crystal & space group & case & method & remark & result & observed \\
\hline
RbKAs2F8 & C2 & - & HSE06+BSE & - & binding energy E_bind of the lowest momentum-direct exciton 2.238 eV; energy of the first bright exciton 4.165 eV; real part of the complex refractive index at 589 nm with excitonic effects 1.607 & - \\
B3As2Sb & P3m1 & -0.75% biaxial strain in the (10-10) plane & r2SCAN & - & mean atomic volume 15.0 Å^3/atom & - \\
BaFe2Se3 & Pnma & - & r2SCAN+D3 & in its own antiferromagnetic order & net spin moment 0.00 μB/atom & - \\
TiSc2MnO6 & P21/c & - & r2SCAN+U & - & C44 83.4 GPa; C55 84.7 GPa; C66 66.3 GPa; C15 -20.7 GPa; C25 -12.9 GPa; C35 -4.3 GPa & - \\
V2O3F & C2 & - & r2SCAN+U & - & magnetic ordering temperature in the mean-field approximation 267 K; Curie–Weiss temperature 112 K & V2O3F (rutile, P42/mnm): Curie-Weiss temperature -70 K \\
Au2La & P6/mmm & - & r2SCAN & - & volume-normalised absorption cross-section of a small spherical particle in water over 400–700 nm 33 μm²/μm³; volume-normalised absorption cross-section of a small spherical particle in water over 700–1350 nm 4.8 μm²/μm³ & - \\
Ga2CoHf6 & P-62m & - & r2SCAN & - & theoretical density 12.28 g/cc; decomposition energy (negative if stable) 11 meV per atom; cohesive energy (E_coh) 5.79 eV/atom & - \\
B2 PdSc & - & - & BEEF-vdW, with its ensemble's spread & - & ΔEf -0.88 eV/atom & formation enthalpy -179 kJ/mol \\
MgZnO2 & I-42d & electrons & HSE06+SOC & - & Seebeck coefficient α for a doping density of 1e+18/cm³ at 900 K -492 μV K⁻¹; Seebeck coefficient α for a doping density of 1e+19/cm³ at 900 K -296 μV K⁻¹; Seebeck coefficient α for a doping density of 1e+20/cm³ at 900 K -124 μV K⁻¹ & - \\
Pd3NiLa4 & Pmm2 & - & r2SCAN & - & C11 91.9 GPa; C12 55.6 GPa; C13 53.8 GPa; C22 88.0 GPa; C23 65.8 GPa; C33 80.9 GPa & - \\
Ta2CoZn2O8 & C2/c & - & r2SCAN+U shifted to the HSE06 gap & - & refractive index at 589 nm in a direction 25° from the a axis 2.12; refractive index for 589 nm light polarised parallel to the b-axis 2.13; refractive index at 589 nm at 25° to the c axis 2.15 & - \\
MnPbLi2F6 & R3 & - & r2SCAN+U & - & average Li Bader charge 0.92 e; average Pb Bader charge 1.61 e; average Mn Bader charge 1.64 e; average F Bader charge -0.85 e & - \\